Simulation summary

rhombohedral vanadium(III) oxide hydroxide (VO(OH)) (space group #160); r²SCAN+rVV10; volume 8.9 Å³/atom
Fr3InP2 (space group Ibam); r²SCAN+rVV10; volume 39.2 Å³/atom
monoclinic Cd₄ZnHgSe₅Te (space group #8), -1.5% uniaxial strain parallel to [001]; hybrid DFT (HSE06); volume 28.9 Å³/atom
triclinic BeInAlTeSe₃ (space group #1), external pressure of 6 GPa; DFT (r2SCAN); volume 23.3 Å³/atom
monoclinic Sr₂NiP₂ (space group #12); DFT (r2SCAN); volume 22.3 Å³/atom
tetragonal Ru₄AlSi₃ (space group #139); DFT (r2SCAN); volume 12.5 Å³/atom
orthorhombic MgNi₆Sb (space group #25); DFT (r2SCAN); volume 12.2 Å³/atom
orthorhombic InGaPAs (space group #25), under biaxial strain of -1.6% in the (001) plane; hybrid DFT (HSE06); volume 23.8 Å³/atom
monoclinic KTl₂PaS₄ (space group #10); r²SCAN+rVV10; volume 28.1 Å³/atom
orthorhombic ytterbium diiodide (YbI₂) (space group #62); CHGNet 0.3.0 (machine-learned potential); volume 39.5 Å³/atom
orthorhombic Na₃NpO₄ (space group #69); DFT (r2SCAN); volume 13.2 Å³/atom; vs measured: volume = 13.41 Å³/atom (298 K, diffraction)
cubic KRbCd₂F₆ (space group #225); r²SCAN+D3(BJ); volume 16.9 Å³/atom